Compound & Space group & System & Theory & Remark & Result & expt. \\
\hline
CoSc2IrO8 & Cmmm & - & r2SCAN+U & - & vibrational contribution to the free energy at 50 K 67 meV/atom; vibrational contribution to the free energy at 100 K 66 meV/atom; vibrational contribution to the free energy at 200 K 58 meV/atom; vibrational contribution to the free energy at 298 K 43 meV/atom; vibrational contribution to the free energy at 600 K -39 meV/atom; vibrational contribution to the free energy at 1000 K -203 meV/atom & - \\
zinc-blende MgSe & - & biaxially strained by +3% in the (001) plane & r2SCAN+D3(BJ) & - & minimum optical phonon frequency ω_min at the Γ point (imaginary modes negative) 261.9 cm-1; direction-averaged optical dielectric constant 4.263; polarization-averaged long-wavelength refractive index 2.065; birefringence (n_e − n_o) -0.013 & unstrained MgSe (rock salt, Fm-3m): electronic permittivity 5.9, refractive index 2.44 (at 589 nm) \\
Na3Sr(CO3)(PO4) & P2_1 & - & r²SCAN & - & mean atomic volume 13 Å^3/atom & volume 12.51 Å³/atom (diffraction) \\
LaNiRhSnSb & P4/nmm & - & r²SCAN & - & imaginary part of the interband dielectric function at 3 eV 11; imaginary part of the interband dielectric function at 5 eV 7.9 & - \\
gadolinium silicide Gd2Si & I4/mcm & - & r²SCAN & - & average formation energy E_f for a vacancy set 1.99 eV & - \\
tungsten selenide W2Se & C2/m & - & MACE-MPA-0 (machine-learned potential) & - & mean atomic volume 18 Å^3/atom & - \\
Sr2Au3In intermetallic & Fmmm & - & r²SCAN & - & ε_1 at 633 nm -9.6; ε_2 at 633 nm 12 & - \\
titanium copper boride TiCuB & P-3m1 & biaxially strained by +3% in the (0001) plane & HSE06 & doubtful: the average over energy may be far from the value at the Fermi level itself, and can even change the other way & density of states N(E) averaged over approximately E_F ± 0.2 eV 0.278 states/eV per atom & - \\
barium germanide Ba2Ge & Pnma & (010)-oriented surface, terminated by Ba2Ge over Ba2Ge, from the bulk band edges & HSE06 & - & E_vac − E_VBM 2.3 eV & - \\
calcium cobalt oxide CaCo2O4 & P2_1/m & - & r²SCAN & - & E_form -1.9 eV per atom & - \\
indium gallium fluoride In3GaF6 & Fmmm & valence-band holes & HSE06 with spin–orbit coupling & - & peak τ-scaled power factor σS²/τ at 300 K 12 ×10¹⁰ W/(m K² s); peak τ-scaled power factor σS²/τ at 600 K 26 ×10¹⁰ W/(m K² s); peak τ-scaled power factor σS²/τ at 900 K 41 ×10¹⁰ W/(m K² s) & - \\
Ni3Mn2Cr(PO4)6 & P1 & - & r2SCAN+U & - & mean atomic volume 12 Å^3/atom & - \\